- tetragonal Mn$_2$CoGe (space group I-4m2): r²SCAN largest atomic moment 3.34 μB, magnetisation 0.23 T, size of the spin polarisation at Fermi level 82 %, lead of parallel spins over the best other order -60 meV per magnetic atom [experiment: Mn2CoGe (F-43m): saturation moment per atom 0.7475 μB (polycrystal, 5 K, SQUID)]
- hexagonal V$_2$Mo$_3$N$_6$ (space group P6$_3$/mcm): r²SCAN (remark: the magnetic order is undecided) largest atomic moment 1.41 μB, magnetisation 0.00 T